DD-RSH-CAM run on Mg2Te2O7 (Cm), Te vacancy finished: transition level above valence band (+2/+1) = 0.37 eV, transition level below conduction band (+2/+1) = 5.78 eV, transition level above valence band (+1/-1) = 3.05 eV, transition level below conduction band (+1/-1) = 3.11 eV, transition level above valence band (-1/-2) = 3.70 eV, transition level below conduction band (-1/-2) = 2.45 eV
r2SCAN run on BZT (Ba3O9Ta2Zn) finished: density = 7.92 g/cm³, energy above competing phases = -45 meV/atom, cohesive energy = 6.38 eV/atom; vs experiment: density = 7.944 g/cm³ (perovskite, theoretical density from lattice constants)
r2SCAN+rVV10 run on fcc Co(100) on CoAl2O4(100) finished: shortest distance across = 1.95 Å, interface dipole = -1.36 eV
WC run on STeZn2 (R3m) finished: energy of formation = -0.4 eV/atom
r2SCAN run on HfWCr (Imma) finished: log moment slope with log volume = 11.8, hydrostatic bulk modulus = 171 GPa
r2SCAN run on GaN2Sc (Pna2_1) finished: density = 4.64 g/cm³, energy above competing phases = 188 meV/atom, cohesive energy = 5.34 eV/atom
r2SCAN run on Am2LiO6Ru (P2_1/c) finished: calculated least direct gap = 0.05 eV, calculated band gap with spin-orbit coupling = 0.00 eV
r2SCAN+U run on CaCuO8P2Sr (P-1) finished: quadrupole coupling size (Ca) = 1.91 MHz, highest NQR line (Ca) = 0.403 MHz, field gradient Vzz (Cu) = -14.6 ×10²¹ V/m², field gradient's asymmetry (Cu) = 0.11, quadrupole coupling size (Cu) = 77.9 MHz, highest NQR line (Cu) = 39.0 MHz
r2SCAN shifted to the HSE06 gap run on ZnCrO4 (Cmcm) finished: onset of direct absorption at 1 per μm = 3.40 eV, calculated onset above band gap = 0.02 eV, onset of direct absorption at 10 per μm = 3.83 eV, direct absorption at 589 nm = 0.00 per μm, efficiency of an ideal solar cell 0.5 μm thick by direct absorption = 1.7 %
r2SCAN+rVV10 run on BiNi2Te2 (P63/mmc) finished: unscreened plasma energy of free electrons = 3.90 eV, least unscreened plasma energy over polarisations = 2.84 eV, lowest plasmon = 17.38 eV, plasmonic quality −ε1/ε2 at 633 nm = 0.22, sunlight absorbed by an opaque piece = 39 %, daylight through a 10 nm film = 27 %
PBEsol run on ScTe (P6_3/mmc), -0.75% biaxial strain in the (10-10) plane finished: volume = 24 Å³/atom; vs experiment: unstrained ScTe (P63/mmc): volume = 24.71 Å³/atom (293 K, diffraction)
PET-OMat-S (machine-learned potential) run on CSi6Sn (P3m1) finished: volume = 19 Å³/atom
r2SCAN run on PbSb2O6-type O6Sb2Sr finished: energy of formation = -2.1 eV/atom
r2SCAN+rVV10 run on InZrI6 (C2) finished: hole mass (along b) = 1.1 m_e, hole mass (along a) = 1.5 m_e, hole mass (normal to the ab plane) = 26 m_e
LDA run on CuIrZr(100) slab (Cmcm), 8.4 Å film finished: density of states within about 0.2 eV of the Fermi level = 0.649 states/eV per atom
r2SCAN with HSE06 band edges run on GaO5SrTa (C2/c), iron-on-tantalum substitution finished: zero phonon line (electron capture at charge -1) = 2.79 eV, relaxation energy (electron capture at charge -1) = 1.11 eV, mean phonon energy (electron capture at charge -1) = 83 meV, lower bound on the Huang Rhys factor (electron capture at charge -1) = 13.3, emission peak if radiative (electron capture at charge -1) = 1.68 eV
r2SCAN run on Ca5S4Se (C2/m), at 300 K finished: lattice thermal conductivity = 9.9 W/(m K), isotopically pure lattice thermal conductivity = 10 W/(m K), lattice thermal conductivity in 100 nm grains = 6.3 W/(m K), lattice thermal diffusivity = 6.1 mm²/s, isochoric heat capacity = 1.62 MJ/(m³ K), heat capacity weighted anharmonic linewidth percent of frequency = 0.72
r2SCAN run on V4GaAlN2 (P-6m2) finished: states at the Fermi level = 0.56 per eV per atom
vdW-DF2 run on CrO2V (R-3m), spins parallel finished: net moment = 0.7 μB/atom
r2SCAN with HSE06 band edges run on B2BiO6Sc (R-3), silicon-on-boron substitution finished: zero phonon line (hole capture at charge -1) = 2.94 eV, mean phonon energy (hole capture at charge -1) = 55 meV, emission width at 300 K (hole capture at charge -1) = 0.76 eV
r2SCAN run on GeS3Sc6Se2 (C2/m) finished: permittivity at 633 nm (ε1) = 3.3, permittivity at 633 nm (ε2) = 6.1
r2SCAN run on OSc6Sn2 (P-3m1) finished: sizes of spin moments (with spin-orbit coupling, Sc) = 0.37 μB, net spin moment (with spin-orbit coupling) = 4.98 μB per formula unit
r2SCAN+rVV10 with HSE06 band edges run on SSe3Sr4 (R-3m), nitrogen-on-selenium substitution, site 6c at 0 0 0.25 finished: transition level above valence band (+1/0) = 0.49 eV, transition level below conduction band (+1/0) = 2.60 eV, transition level above valence band (0/-1) = 1.40 eV, transition level below conduction band (0/-1) = 1.69 eV
r2SCAN run on CsMnO4 (Pnma), neutral Cs vacancy, Cs-rich finished: unrelaxed formation energy = 6.92 eV, change of net moment = 1 μB
HSE06 run on B4HfLu (Pmmm) finished: calculated band gap = 0.0 eV
r2SCAN+U run on Eu2Mo2O7 (R-3m) finished: net moment = 1.5 μB/atom
r2SCAN run on 3R-CuLaO2, temperature: 300 finished: lattice thermal conductivity along c at 300 K by the Boltzmann equation in r2SCAN = 20.23 W/(m K)
r2SCAN run on AgCu7 (P-1) finished: field gradient Vzz (Ag) = -0.64 ×10²¹ V/m², field gradient's asymmetry (Ag) = 0.94
r2SCAN run on O2Si (C222) finished: vibrational free energy (50 K) = 105 meV/atom, vibrational free energy (100 K) = 103 meV/atom, vibrational free energy (200 K) = 96 meV/atom, vibrational free energy (298 K) = 84 meV/atom, vibrational free energy (600 K) = 16 meV/atom, vibrational free energy (1000 K) = -122 meV/atom
r2SCAN+rVV10 run on AsPr(100) slab (Fm-3m), terminated by AsPr over AsPr finished: tensile surface stress averaged over directions = 1.0 N/m
HSE06 run on C2H8ZnN2O4Te2 (P2_1/c), at 8 GPa (remark: doubtful) finished: mean electron mass = 0.86 m_e
r2SCAN run on FSY (Pnma) finished: mean phonon frequency (Y) = 165 cm-1, mean phonon frequency (S) = 230 cm-1, mean phonon frequency (F) = 282 cm-1